{"formula": "W4Nb", "sg": "I4/m, No. 87", "xc": "DFT (PBEsol)", "remark": "without LO-TO splitting", "highest-frequency Γ mode without LO–TO splitting [cm^-1]": 259}
{"formula": "Sn6PtPdSr2", "sg": "Amm2, No. 38", "xc": "PET-OMAD-S (machine-learned potential)", "frequency of the lowest Γ-point optical mode (negative values denote imaginary frequencies) [cm^-1]": 34.85}
{"formula": "RhInSr2O5", "sg": "Cmc21, No. 36", "xc": "r2SCAN meta-GGA", "energy above the hull (EAH) [meV atom⁻¹]": 114, "crystal binding energy relative to isolated atoms [eV atom⁻¹]": 4.94, "density [g/cm³]": 6.27}
{"formula": "Tutton's salt Cs2Fe(SO4)2·6H2O", "xc": "r2SCAN+U", "Vzz(Cs) [×10²¹ V/m²]": -2.93, "η of the EFG at Cs": 0.77, "Cs quadrupolar coupling constant CQ (absolute value) [MHz]": 0.243, "highest Cs NQR frequency [MHz]": 0.049, "Vzz(Fe) [×10²¹ V/m²]": 18.0, "η of the EFG at Fe": 0.32}
{"formula": "CaTe(100) with an Ar(111) overlayer", "xc": "r2SCAN+rVV10", "work of separation (WoS) [J/m²]": 0.110, "shortest interfacial contact distance [Å]": 4.14, "dipole potential step across the interface [eV]": -0.0880}
{"formula": "GaAgTe2", "sg": "I-42d, No. 122", "measured": "thermal conductivity 1 W/(m K) (chalcopyrite, 300 K)", "xc": "Boltzmann equation in r2SCAN", "max/min LTC anisotropy at 300 K (DFT-r2SCAN + BTE)": 1.02, "smallest principal value of the lattice thermal conductivity tensor at 300 K from the Boltzmann transport equation with r²SCAN [W/(m·K)]": 1.69, "mean fractional phonon linewidth ⟨Γ/ω⟩ at T = 300 K from r²SCAN [%]": 3.1, "Tr(κL)/3 at 300 K from DFT (r2SCAN) and the Boltzmann transport equation [W/(m·K)]": 1.70}
{"formula": "C18H18S4", "sg": "P21/c, No. 14", "xc": "HSE06 hybrid DFT", "calculated bandgap [eV]": 2.9}
{"formula": "Sr2V3O9H", "sg": "P21/m, No. 11", "measured": "volume 12.64 Å³/atom (293 K, diffraction)", "xc": "r2SCAN+U", "mean atomic volume [A^3/atom]": 13}
{"formula": "PbSiO3", "sg": "Pm-3m", "xc": "HSE06 hybrid DFT", "calculated bandgap [eV]": 2.8}
{"formula": "(110) AlMn2Cr surface", "sg": "P4/mmm, No. 123", "case": "film thickness 6.0 Å", "xc": "DFT (PBEsol)", "remark": "doubtful", "net spin moment [μB/atom]": 0.6}
{"formula": "WTeSe/ZrNBr van der Waals heterostructure", "xc": "r2SCAN+rVV10 with HSE06 band edges", "conduction band step from the bottom layer to the top layer [eV]": 0.539}
{"formula": "Bi6O8S", "sg": "R-3", "xc": "LAK", "harmonic mean of the directional hole effective masses [mₑ]": 1.696}
{"formula": "Sr3Sc2HfAs6", "sg": "C2/m", "xc": "r2SCAN+rVV10", "average net Bader charge per Sr atom [e]": 1.39, "average net Bader charge per Sc atom [e]": 1.68, "average net Bader charge per Hf atom [e]": 1.86, "average net Bader charge per As atom [e]": -1.56}
{"formula": "ZnGa2Se2S2", "sg": "P1", "xc": "r2SCAN meta-GGA", "highest linear electro-optical (Pockels) coefficient [pm/V]": 3.77, "maximum n³r [pm/V]": 56.9, "largest electro-optic n³r normalised to the permittivity along the field [pm/V]": 6.23}
{"formula": "Ag3TaS4", "sg": "P-43m", "case": "P on S's site, in the growth that favours it most", "xc": "r2SCAN+rVV10 with HSE06 band edges", "formation energy in the 0 charge state with the Fermi level at the valence band maximum [eV]": 2.55, "formation energy in the -1 charge state with the Fermi level at the valence band maximum [eV]": 3.63}
{"formula": "Zr3Pt3Sb4", "sg": "I-43d", "xc": "r2SCAN + SOC", "Eg (r2SCAN+SOC) [eV]": 0.87}
{"formula": "Mn3O4F2", "sg": "P21/c, No. 14", "xc": "HSE06 hybrid DFT", "calculated energy gap for one spin direction [eV]": 4.56}
{"formula": "ZnAg2SiTe4", "sg": "I-4, No. 82", "case": "P replacing Si (P(Si))", "xc": "r2SCAN+rVV10 with HSE06 band edges", "ZPL of the conduction-band-to-defect transition (initial charge state +1) [eV]": 0.97, "Franck-Condon shift dFC for capture of an electron by a center of charge +1 [eV]": 0.16, "⟨ħω⟩ (e⁻ capture, initial q = +1) [meV]": 18, "Huang–Rhys factor S (lower bound, electron capture, q = +1)": 9.1, "classical energy barrier to non-radiative electron capture by the defect in charge state +1 [eV]": 1.00, "peak emission energy Eem for electron capture at charge +1 (if radiative) [eV]": 0.80}
{"formula": "ZrHfO4", "sg": "P-4m2, No. 115", "case": "Hf interstitial (Hf(i))", "xc": "DD-RSH-CAM", "remark": "further charges may be stable", "transition level (4+/2+) above Ev [eV]": 4.31, "transition level (4+/2+) below Ec [eV]": 2.62, "double donor level (2+/1+) above Ev [eV]": 5.24, "double donor level (2+/1+) below Ec [eV]": 1.69, "donor level (1+/0) above Ev [eV]": 5.26, "donor ionization energy (1+/0) [eV]": 1.68}
{"formula": "Mo2Si", "sg": "I4/mcm", "xc": "LDA (VWN)", "density of states N(E) averaged over approximately EF ± 0.2 eV [states/eV per atom]": 0.782}
{"formula": "(210) Ir3NiSi2 surface", "sg": "P21/m, No. 11", "case": "nonmagnetic calculation", "xc": "r2SCAN meta-GGA", "specific surface energy [J/m²]": 1.9}
{"formula": "ZnMgO2", "sg": "P-4m2, No. 115", "case": "+2% biaxial strain parallel to (001)", "xc": "DFT (PBEsol)", "remark": "without LO-TO splitting", "highest-frequency Γ mode without LO–TO splitting [cm^-1]": 585}
{"formula": "La2PtCu3As4", "sg": "P-4m2", "xc": "r2SCAN meta-GGA", "avg. Bader vol. (La) [Å³]": 21.3, "avg. Bader vol. (Pt) [Å³]": 21.4, "avg. Bader vol. (Cu) [Å³]": 13.4, "avg. Bader vol. (As) [Å³]": 20.8}
{"formula": "Rh5Cu2", "sg": "Immm", "case": "+2.4% uniaxial strain along [001], other dimensions held", "xc": "PET-OMAD-S (machine-learned potential)", "strain energy Es [meV atom⁻¹]": 8.985, "σ (uniaxial, tension positive) [GPa]": 8.755}
{"formula": "SrSiO3", "sg": "Pm-3m", "xc": "AM05", "calculated bandgap [eV]": 2.9}
{"formula": "Mg3Au2Zn", "sg": "P4/mmm", "xc": "BLYP", "formation enthalpy [eV atom⁻¹]": -0.5}
{"formula": "C10H12Cu2N10O2", "sg": "P21/c, No. 14", "xc": "r2SCAN+rVV10", "average net Bader charge per Cu atom [e]": 1.16, "average net Bader charge per C atom [e]": 1.15, "average net Bader charge per O atom [e]": -1.21, "average net Bader charge per N atom [e]": -1.35, "average net Bader charge per H atom [e]": 0.18}
{"formula": "SnO2(100) with a PtSb(10-10) overlayer", "xc": "r2SCAN+rVV10", "remark": "this method failed a lab check: work of separation", "work of separation (WoS) [J/m²]": 0.537}
{"formula": "PbI2/GeSe van der Waals heterostructure", "xc": "HSE06 with r2SCAN's spin-orbit shift", "calculated Eg(bottom layer) [eV]": 1.82, "calculated Eg(top layer) [eV]": 2.54}
{"formula": "In2Ga2AlAs5", "sg": "I-4m2", "xc": "DFT-LDA", "mean atomic volume [A^3/atom]": 24}
{"formula": "IrSb2", "sg": "P21/c", "case": "Ge on Sb's site, site 4e at 0.16 0.64 0.32, in the growth that favours it most", "xc": "r2SCAN with HSE06 band edges", "defect formation enthalpy with the Fermi energy at midgap [eV]": 0.13}
{"formula": "Cr5NiTe8", "sg": "P2/m", "case": "-0.5% biaxial strain in the (001) plane", "xc": "MACE-MPA-0 (machine-learned potential)", "strain energy Es [meV atom⁻¹]": 0.304, "direction-averaged in-plane stress σip (positive for tension) [GPa]": -0.409}